galenobismutite (Bi2PbS4) by r²SCAN => hole effective mass in the heaviest direction 0.96 m₀, energy separation to the next band at the valence band maximum 0.11 eV, smallest vertical gap to the next band up among states near the conduction band edge 0.00 eV, minimum VB1–VB2 splitting over states near the VBM 0.00 eV, magnitude of the exchange splitting of the conduction band edge 0.00 eV, depth of the highest opposite-spin valence state below the valence band maximum 0.00 eV
YFe2Ni2 in I4/mmm by GGA-PBE => density ρ 6.91 g cm⁻³, E_compound − E_competing phases 157 meV per atom, cohesion energy 4.81 eV per atom, DOS at the Fermi level 1.18 per eV per atom
tetragonal ZnGa2TiN4 (zinc gallium titanium nitride) in I-42m, No. 121, temperature: 300 by Boltzmann equation in PET-MAD, on a structure that the potential relaxed and DFT didn't => wave-like tunneling fraction of κ_L at 300 K from the Boltzmann transport equation with a machine learning potential 0.0 %, MLIP-BTE ratio of four-phonon to total scattering for heat-conducting modes at T = 300 K 4 %, thermal-conductivity-weighted median phonon mean free path at 300 K from the BTE with a machine-learning interatomic potential 229.8 nm
KH in Fm-3m by r2SCANh => calculated bandgap 4.53 eV
LuUO4 in I4/mcm by r²SCAN => density ρ 10.54 g cm⁻³, E_compound − E_competing phases -49 meV per atom, cohesion energy 7.30 eV per atom
cubic Laves phase Rh2Sr by DFT-LDA => cell volume per atom 18.0 Å³/atom
monoclinic Mn(OH)3·H2O in Pc, No. 7 by r2SCAN+rVV10 => density ρ 2.94 g cm⁻³, E_compound − E_competing phases 43 meV per atom, cohesion energy 3.95 eV per atom
BeZnSe2 in R3m, +1% biaxial strain in the (0001) plane by GGA-PBEsol => compression modulus 67 GPa
Cs2SnH2F4 in I4/mmm by r2SCAN+rVV10 => density ρ 4.23 g cm⁻³, E_compound − E_competing phases 51 meV per atom, cohesion energy 3.60 eV per atom
CsRb2 in P63/mmc by GGA-PBEsol => electron-phonon resistivity at 300 K along the direction of highest conductivity 18.80 micro-ohm cm, ratio of the resistivity along the least conductive direction to that along the most conductive 1.17, resistivity due to phonon scattering at 77 K, calculated with Ziman's formula 4.97 micro-ohm cm, temperature coefficient of the phonon-limited resistivity at 300 K 0.334 % per K, τ_Drude(300 K) 22.1 fs, plasma frequency (PBEsol) 3.35 eV
magnesia by LAK => cell volume per atom 9.3 Å³/atom [observed: volume = 9.34 Å³/atom (296 K, diffraction)]
rhombohedral ordered PbSe0.5Te0.5 in R-3m, No. 166, substitutional Cd impurity at the Pb site, 1 out of 14 by TPSS => calculated largest spacing between adjacent energy levels near the Fermi level 0.758 eV, calculated occupied-unoccupied gap 0.758 eV [observed: undoped PbSe0.5Te0.5 (alloy, Fm-3m): band gap = 0.3 eV (300 K, optical gap)]
orthorhombic cadmium uranate in Cmmm, No. 65, temperature: 300 by Boltzmann equation in PET-OMat, on a structure that the potential relaxed and DFT didn't => wave-like tunneling fraction of κ_L at 300 K from the Boltzmann transport equation with a machine learning potential 3 %, MLIP-BTE ratio of four-phonon to total scattering for heat-conducting modes at T = 300 K 9 %, thermal-conductivity-weighted median phonon mean free path at 300 K from the BTE with a machine-learning interatomic potential 24.6 nm
monoclinic KBiTi2O6 (potassium bismuth titanium oxide) in C2/m, No. 12 by HSE => formation enthalpy -2.35 eV per atom
cubic BiIrS (bismuth iridium sulfide) in P213, No. 198 by r²SCAN => density ρ 12.16 g cm⁻³, E_compound − E_competing phases -31 meV per atom, cohesion energy 4.46 eV per atom [observed: density = 12.41 g/cm³ (pyrite type, 298 K, ordered, X-ray density)]
orthorhombic calcium bromide chloride in Pbca, No. 61 by G0W0@r2SCAN (with r2SCAN's spin-orbit coupling added) => calculated smallest direct gap from G0W0 with spin-orbit coupling 7.71 eV, smallest vertical gap minus band gap by single-shot GW including spin-orbit effects 0.00 eV
monoclinic CsAuO2 (cesium gold oxide) in C2/c, No. 15 by r²SCAN => magnetization M 0.00 Bohr magnetons per atom
rhombohedral Ba2GaTaO6 (barium gallium tantalum oxide) in R-3m, No. 166 by HSE => calculated minimum direct band gap 4.24 eV
orthorhombic ordered RuSb0.5P0.5 in Pmn21, No. 31 by r²SCAN => density ρ 9.28 g cm⁻³, cohesion energy 4.92 eV per atom, DOS at the Fermi level 0.18 per eV per atom
monoclinic AgCl5Cs2Ge in C2/m, No. 12 by r²SCAN => cell volume per atom 31.8 Å³/atom
monoclinic Cl2NbO5Re in Cm, No. 8 by r2SCAN+rVV10 => formation enthalpy -1.87 eV per atom
trigonal ScAgSe2 (scandium silver selenide) in P-3m1, No. 164, +1.5% (0001) biaxial strain, out-of-plane dimension fixed by rev-vdW-DF2 => orientationally averaged effective hole mass (harmonic average) 0.274 m₀, strain energy E_s 4.561 meV per atom, average of the two in-plane principal stresses (tension taken as positive) 2.170 GPa
WSeTe, sheet, two layers, parallel, Te over W by PBE+D3(BJ) => bilayer binding energy 0.563 J m-2
LuTe4 in P4/nmm by r2SCAN+rVV10, for the best-conducting or the mean polarisation => energy of the lowest-lying plasmon mode for the most conducting or the mean polarization 17.03 eV